First-principles data

crystal & space group & system & functional & remark & result & experiment \\
\hline
c-BN & - & under 2 GPa & GGA-PBEsol & - & bulk modulus K 393 GPa & BN (zincblende, F-43m) at ambient pressure: bulk modulus 382 GPa (angle-dispersive XRD) \\
CaPt₃O₆ & Cmmm, orthorhombic & - & r²SCAN+rVV10 & - & calculated bandgap 0.34 eV & - \\
RbAuBr3 & C2/m & - & r²SCAN & - & mass density 5.08 g/cc; formation energy with respect to competing phases -9 meV/atom; E_coh 2.62 eV/atom & - \\
B3As2Sb & I-4m2 & - & GGA-PBEsol & - & formation enthalpy 0.16 eV/atom & - \\
fcc Ga & - & - & r²SCAN & - & atomic volume 18.0 Å³ per atom & Ga (Cmcm): volume 18.63 Å³/atom (220 K, diffraction) \\
NbC & F-43m & (110) surface, 3.4 Å film & GGA-PBE & - & surface formation energy 2.05 J/m² & NbC (Fm-3m): mean surface energy 2.35 J/m² \\
zinc-blende MgTe & - & - & GGA-PBEsol & - & mh* (harmonic average over directions) 0.403 m_0; arithmetic mean of the Voigt and Reuss shear moduli 11.67 GPa; VRH Young's modulus 31.64 GPa; elastic modulus C11 45.78 GPa; elastic modulus C12 31.89 GPa; elastic modulus C44 16.52 GPa & - \\
MgGeSe₃ & - & sheet & PBEsol+D3(BJ) & doubtful & work function 6.60 eV & - \\
Ag₃NbS₄ & P-43m, cubic & - & r²SCAN+rVV10 & - & net magnetic moment μ 0.00 Bohr magnetons per atom & - \\
AgRhS2 & C2/m & - & r²SCAN & without LO-TO splitting & highest optical phonon frequency at Γ 372 1/cm & - \\
CaZnSi₂ & Cmcm, orthorhombic & - & linear response in PBEsol & - & electron-phonon coupling constant λ 0.60 & - \\
Cu₂HgI₄ & I-4, tetragonal & - & HSE & - & net magnetic moment μ 0.00 Bohr magnetons per atom & - \\
HfOS & P213 & - & G0W0 from r²SCAN & - & lowest direct r2SCAN+G0W0 bandgap 5.10 eV; smallest vertical gap minus band gap by single-shot GW on r2SCAN orbitals 0.74 eV & - \\
HgCd & P4/mmm, tetragonal & - & PBEsol with the coupling to phonons & - & electronic specific heat coefficient γ 2.80 mJ/(mol K²) & - \\
fluorite-type CoSi₂ & Fm-3m, cubic & under 2 GPa & GGA-PBEsol & - & density of states within about 0.2 eV of the Fermi energy 0.335 states/eV per atom; avg. Fermi velocity vF 7.576 10⁵ m/s; free-carrier plasma energy averaged over all directions 6.491 eV; directionally averaged resistivity–mean free path product 9.166 10⁻¹⁶ Ω m² & CoSi2 (Fm-3m) at ambient pressure: plasma energy 5.8 eV (optical) \\
Tl₂Te₃(PF₆)₂ & P1, triclinic & - & HSE06 with spin-orbit coupling & - & HSE06 conduction-band-edge Rashba constant 0.70 eV Å; single-axis share of the spin texture at the conduction band minimum in HSE06 99 %; overall weight of one spin axis in the CB-edge spin texture with the HSE06 hybrid functional 97 %; valley splitting energy at the top of the valence band with the HSE06 hybrid functional 0.000 meV; direct–fundamental bandgap difference ΔEg in HSE06 with SOC 0.21 eV & - \\
K₂CdTe₂ & Immm, orthorhombic & start: r²SCAN & G0W0 from r²SCAN & - & lowest direct r2SCAN+G0W0 bandgap 1.79 eV; smallest vertical gap minus band gap by single-shot GW on r2SCAN orbitals 0.18 eV & - \\
MnNi₂CuH & P4/mmm, tetragonal & - & r²SCAN & - & largest atomic magnetic moment 3.92 μB; magnetization 1.20 T; absolute spin polarisation at the Fermi level 20 %; E(lowest non-FM order) − E(FM) 83.8 meV per magnetic atom & - \\
BaCaAu₂Ge₂ & P-3m1, trigonal & - & r²SCAN & - & bulk modulus K 59 GPa & - \\
A15 Mo3Si & Pm-3n & - & GGA-PBEsol & - & mass density 9.110 g/cc; mean NN distance 2.505 Å; a 4.865 Å; average nearest-neighbor distance at the 14-coordinate Mo site 2.827 Å & density 8.7 g/cm³ (A15), a = 4.89 Å \\
RbSbCl₆ & P4₂/mcm, tetragonal & - & GGA-PBE & - & mass density 2.43 g/cc; formation energy with respect to competing phases 52 meV/atom; E_coh 2.56 eV/atom & - \\
Cs2GeF6 & Fm-3m & start: r²SCAN & G0W0 from r²SCAN & - & lowest direct r2SCAN+G0W0 bandgap 11.32 eV; smallest vertical gap minus band gap by single-shot GW on r2SCAN orbitals 0.00 eV & - \\
GaAl₂PN₂ & P3m1, trigonal & - & PET-OMAD-S (machine-learned potential) & - & lowest optical-branch frequency at the BZ center (negative for an imaginary mode) 126.8 1/cm & - \\
Pt₃Sb & I4/mmm, tetragonal & - & r²SCAN & - & shear modulus 46 GPa & - \\
BaNdO(BO3) & Amm2 & - & HSE & 4f levels left out & calculated bandgap 4.84 eV & - \\
1T-Sc₂CCl₂ & - & - & r²SCAN+rVV10 & - & mass density 3.18 g/cc; E_coh 5.63 eV/atom & - \\
Pt₂Al₅O₁₀H₃ & R-3m, rhombohedral & - & GGA-PBE & - & net magnetic moment μ 0.00 Bohr magnetons per atom & - \\
Li3AlP2 & P-4m2 & - & r²SCAN+rVV10 & - & calculated direct gap Eg^dir 1.98 eV & Li3AlP2 (orthorhombic, Cmce): band gap 2.75 eV (approximate value) \\
half-Heusler FeTiTe & - & compare: mixture & RPBE & - & RPBE equilibrium volume 17.33 Å³ per atom; ΔEf (RPBE) -0.434 eV/atom & - \\
dolomite-type BaTi(BO₃)₂ & R-3, rhombohedral & - & DD-r²SCANH with spin-orbit coupling & - & excess of the smallest direct bandgap over the fundamental bandgap at the DD-r2SCANH level 0.00 eV & - \\
Cu3Au-type PdAu₃ & - & - & EAM (force field) & - & ΔE_mix vs. Fm-3m Pd and Fm-3m Au -28.46 meV/atom & - \\
InB₃P₄ & P-43m, cubic & - & GGA-PBEsol & - & polycrystalline longitudinal elastic wave velocity vl 7.705 km s⁻¹; shear sound speed (polycrystalline) 4.492 km s⁻¹; θD^el 606.9 K & - \\